When MnLaN3 (P-1, #2) is calculated with HSE06, the calculated minimum vertical gap between the valence and conduction bands is 1.59 eV.
We ran G0W0@r²SCAN on Lu7CsSe11 (Cmce, #64) (at the r2SCAN+rVV10 geometry) and found that its calculated minimum vertical gap between the valence and conduction bands is 2.94 eV.
We ran r2SCAN on Be2Ge3O8 (P2/m, #10) and found that its calculated minimum vertical gap between the valence and conduction bands is 3.87 eV.
When Ta2Ba5O9Cl2 (P6_3/mmc, #194) is calculated with HSE06, the calculated minimum vertical gap between the valence and conduction bands is 4.99 eV, the calculated Eg (with SOC) is 4.99 eV and the calculated minimum vertical band gap in the presence of SOC is 4.99 eV.
When MgCdO2 (Pna21) is calculated with r²SCANh, the calculated minimum vertical gap between the valence and conduction bands is 2.70 eV, the density is 5.10 g/cc and the E_hull (compound itself excluded from the hull) is 94 meV/atom.
We ran HSE06 on RuCrCa2O6 (C2/m, #12) and found that its calculated minimum vertical gap between the valence and conduction bands is 1.87 eV.
We ran HSE06 on Ce2SeCl2F2 (R-3m) and found that its calculated minimum vertical gap between the valence and conduction bands is 3.65 eV.
We ran HSE06 on Ta3BiO9 (Pnma, #62) and found that its calculated minimum vertical gap between the valence and conduction bands is 4.14 eV and its calculated Eg (with SOC) is 4.00 eV.
When YCaKBr6 (P-31c, #163) is calculated with HSE06, the calculated minimum vertical gap between the valence and conduction bands is 5.71 eV, the calculated Eg (with SOC) is 5.54 eV and the calculated minimum vertical band gap in the presence of SOC is 5.64 eV.
We ran HSE06 on MnZn2O4 (P4_322, #95) and found that its calculated minimum vertical gap between the valence and conduction bands is 3.35 eV.
When SrGeO3 (P-1) is calculated with HSE06, the calculated minimum vertical gap between the valence and conduction bands is 5.25 eV and the calculated Eg (with SOC) is 5.25 eV. Measurements on SrGeO3 (cubic perovskite, Pm-3m) find a smallest direct gap of 3.5 eV and a band gap of 2.7 eV.
We ran HSE06 on Mg2AgTlS4 (I-42m, #121) and found that its calculated minimum vertical gap between the valence and conduction bands is 2.03 eV, its calculated Eg (with SOC) is 2.04 eV and its calculated minimum vertical band gap in the presence of SOC is 2.04 eV.
When MoV2Bi2PbO12 (P-4, #81) is calculated with HSE06, the calculated minimum vertical gap between the valence and conduction bands is 3.16 eV.
We ran HSE06 on LiPuN2 (I41/amd) and found that its calculated minimum vertical gap between the valence and conduction bands is 0.26 eV.
When Cr2NaRb3O8 (P-3m1, #164) is calculated with HSE06, the calculated minimum vertical gap between the valence and conduction bands is 4.54 eV and the calculated Eg (with SOC) is 4.54 eV.
We ran HSE06 on Rh2SeSCl2 (Cm, #8) and found that its calculated minimum vertical gap between the valence and conduction bands is 2.00 eV and its calculated Eg (with SOC) is 1.98 eV.